DFT results

thallium carbodiimide (space group No. 2); HSE06+D3; atomic volume: 19.8 Å³ per atom
CuAgZn6 (space group No. 25); r2SCAN meta-GGA; dNN(Zn–Zn): 2.60 Å; shortest Cu–Zn distance: 2.61 Å; shortest Ag–Zn distance: 2.71 Å
V2WO8 (space group Cm), interstitial V; r²SCAN with HSE06 band edges (remark: further charges may be stable); trap level Et − Ev (5+/4+): 2.24 eV
Cu2AlF6 (space group No. 58); r²SCAN with spin–orbit coupling; local orbital moment on Cu for spin quantisation along the c axis: 0.036 μ_B; local orbital moment on Cu for spin quantisation along the a axis: 0.054 μ_B
CsNaZnTe2 (space group No. 15); r²SCAN+rVV10; cesium electric field gradient (Vzz): 4.51 ×10²¹ V/m²; electric field gradient asymmetry η at the cesium nucleus: 0.43; Cs NQCC (absolute value): 0.374 MHz; highest pure quadrupole resonance frequency of cesium: 0.079 MHz; sodium electric field gradient (Vzz): 0.75 ×10²¹ V/m²; electric field gradient asymmetry η at the sodium nucleus: 0.06
CuCd3AlTe5 (space group No. 1); HSE06 hybrid DFT; calculated Eg: 1.69 eV
monoclinic hafnium oxide (space group No. 14); r2SCAN meta-GGA; G-modulus: 103 GPa; Young modulus: 265 GPa [measured: shear modulus 109.2 GPa (powder, sonic resonance at room temperature), Young's modulus 246 GPa (monoclinic, ceramic, 298 K)]
AlVMoO7 (space group Pnma), electrons; HSE06 with spin–orbit coupling; highest power factor normalised by the relaxation time at 300 K: 10 ×10¹⁰ W/(m K² s); highest power factor normalised by the relaxation time at 600 K: 13 ×10¹⁰ W/(m K² s); highest power factor normalised by the relaxation time at 900 K: 13 ×10¹⁰ W/(m K² s)
amorphous Ta76La24 oxide; r²SCAN+rVV10 (remark: a learned potential made the glass); mass density (ρ): 7.45 g/cm3
P42/mnm RuO2(100) on Pbcn AlTaO4(010); r²SCAN+rVV10; shortest interatomic distance across the interface: 1.81 Å; interface dipole: -0.0585 eV
SnO2 (space group P42/mnm), Nb migration by the vacancy mechanism, rutile, on Sn's site, paired with a vacancy of Sn, charge -3; r2SCAN meta-GGA; E_mig along [0 0 1]: 3.73 eV; highest TS energy among impurity hops: 3.09 eV; upper bound for the barrier height of long-range 3-D migration: 4.69 eV
Nb3Mo2Ru (space group No. 65); r2SCAN meta-GGA; shortest Nb–Mo distance: 2.76 Å; shortest Nb–Ru distance: 2.76 Å
fcc Ca (space group Fm-3m); r2SCAN meta-GGA; density of states within about 0.2 eV of the Fermi energy: 1.165 states/eV per atom; average electron speed at the Fermi level: 4.492 10⁵ m/s; direction-averaged ωp: 4.626 eV; (ρλ)_avg over directions: 12.77 10⁻¹⁶ Ω m²
KGa(SeO3)2 (space group No. 62); r2SCAN meta-GGA; cv at 298 K: 0.527 J/g·K
BaBOF3 (space group No. 14), holes; HSE06 with spin–orbit coupling (remark: The holes are so heavy that they may hop rather than move in bands, which the calculation assumes); thermopower at 300 K for a doping level of 1e+18 cm⁻³: 726 uV/K; thermopower at 300 K for a doping level of 1e+19 cm⁻³: 527 uV/K; thermopower at 300 K for a doping level of 1e+20 cm⁻³: 329 uV/K; thermopower at 300 K for a doping level of 1e+21 cm⁻³: 135 uV/K
Hf2ZrIrAu2Al3 (space group No. 38); r2SCAN meta-GGA; second-order elastic constant C44: 66.9 GPa; second-order elastic constant C55: 104 GPa; second-order elastic constant C66: 102 GPa